Calculated properties

Task: estimate the r2SCAN meta-GGA result for AuNi4Er in F-43m.
Answer: incompressibility 167 GPa

In experiments on Mo2N (phase not stated), the bulk modulus is 301 GPa.
Task: estimate the r2SCAN meta-GGA result for Mo2N in Pmmn.
Answer: incompressibility 323 GPa

Task: estimate the r2SCAN+rVV10 result for MgCdSe2 in Cm.
Answer: incompressibility 52 GPa

Task: estimate the r2SCAN meta-GGA result for FeWSc in Imma.
Answer: incompressibility 142 GPa

Task: estimate the r2SCAN meta-GGA result for Al3CuPt4Ca2 in P-4m2.
Answer: incompressibility 120 GPa

Q: What does PET-OMat-S (machine-learned potential) give for MgRbP in P4/nmm?
A: The incompressibility is 24 GPa.

Q: What does r2SCAN meta-GGA give for Na2SbB3O8 in P21/c?
A: The incompressibility is 50 GPa.

Task: estimate the r2SCAN meta-GGA result for Sn3SbAs4 in Cmmm.
Answer: incompressibility 72 GPa

Q: What does r2SCAN meta-GGA give for GaNi5Fe2 in Fmmm?
A: The incompressibility is 197 GPa.

Q: What does DFT (PBEsol) give for PdCaGe in P63/mmc?
A: The incompressibility is 67 GPa.

Q: What does r2SCAN+rVV10 give for Cs3SbO3 in P213?
A: The incompressibility is 23 GPa.

Task: estimate the r2SCAN meta-GGA result for Mg16O15 in Pmmm.
Answer: incompressibility 79 GPa

Q: What does r2SCAN+U give for Co3Ca5Si4O16 in P-1?
A: The incompressibility is 112 GPa.

Q: What does DFT (PBEsol) give for PdCu2Co9 in Immm?
A: The incompressibility is 220 GPa.

Q: What does r2SCAN meta-GGA give for SnRh4Sb in Pmn21?
A: The incompressibility is 191 GPa.

Experiment gives VErO4 (I41/amd) a bulk modulus of 134 GPa (single crystal, single-crystal XRD in helium).
Task: estimate the AM05 result for VErO4 in I41/amd.
Answer: incompressibility 140 GPa